- BaPdIn (P213): r²SCAN Im ε_inter at ħω = 0.5 eV 40, Im ε_inter at ħω = 0.75 eV 18, Im ε_inter at ħω = 1 eV 18, Im ε_inter at ħω = 1.25 eV 18, Im ε_inter at ħω = 1.5 eV 14, Im ε_inter at ħω = 2 eV 17
- interface between Ag(111) and Ti-terminated Ti2GaC(0001): r²SCAN+rVV10 interfacial cleavage energy 3.27 J m⁻², work of adhesion (capped at twice the metal surface energy) 2.48 J m⁻², contact angle 0 °, equilibrium interfacial distance d_0 2.42 Å
- rubidium titanium bromide Rb3Ti2Br9 (No. 36): r²SCAN+U+rVV10 hole effective mass along [010] 4.0 m0, hole effective mass along the a axis 11 m0, effective mass of holes in the c direction 19 m0
- (011) La5N4F surface (No. 71), a half-occupied layer of F termination above La: r²SCAN F surface-atom displacement along the outward normal, referenced to the slab center -0.20 Å
- rubidium chromium chloride RbCrCl3 (No. 2): r²SCAN+U+rVV10 energy above the hull (EAH) 0.0 meV atom⁻¹, ρ 3.12 g cm⁻³
- Fm-3m Co2FeAl(110) on Pm-3m SrTiO3(110): r²SCAN+rVV10 (remark: this method failed a lab check: work of separation) work of separation (WoS) 1.17 J m⁻²
- intermetallic BaZnGa6 (No. 123): r²SCAN volume per atom 20.6 Å³/atom
- titanium niobium germanide TiNb2Ge (No. 63): r²SCAN ħω_p 3.68 eV, rms Fermi velocity ⟨v_F²⟩^(1/2) 3.80 ×10⁵ m/s, ρ_0λ product 15.0 ×10⁻¹⁶ Ω m², lowest Drude plasma frequency 2.61 eV, largest principal plasma frequency 4.30 eV, resistivity scaling figure of merit ρλ for the best axis 11.5 ×10⁻¹⁶ Ω m²
- intermetallic Sc2Fe (No. 139): r²SCAN Weiss temperature -0.71 K
- intermetallic Ca2RuCu3Ga4 (No. 115): r²SCAN (remark: metallic, and in good metals electrons carry most of the heat) ratio of bulk modulus to shear modulus 2.31, speed of longitudinal sound waves 4.75 km/s, transverse speed of sound 2.49 km/s, average acoustic velocity 2.78 km/s, characteristic Debye temperature Θ 320 K, minimum lattice contribution to the thermal conductivity 0.81 W/(m·K)
- Li2Cr(PO4)2 (No. 9): r²SCAN+U magnetic moment 0.15 Bohr magnetons per atom
- WOCl4 (No. 79): GGA-PBE E_form -1.25 eV atom⁻¹ [experiment: formation enthalpy = -689 kJ/mol (tetragonal)]
- calcium copper arsenide CaCuAs (No. 189), (10-10) surface plane, 17.5 Å thick film: r²SCAN γ_surf 1.02 J m⁻²
- La3SbN (No. 194): r²SCAN+rVV10 reflectivity (450 nm) 32 %, reflectivity (550 nm) 27 %, reflectivity (633 nm) 33 %, reflectivity (650 nm) 34 %
- SiO2 (Pna21): HSE06 calculated band-gap energy 7.64 eV [experiment: SiO2 (phase not stated): band gap = 9.0 eV (indirect)]
- intermetallic Cr3Pt (No. 223): r²SCAN volume per atom 13.9 Å³/atom [experiment: volume = 13.08 Å³/atom (diffraction)]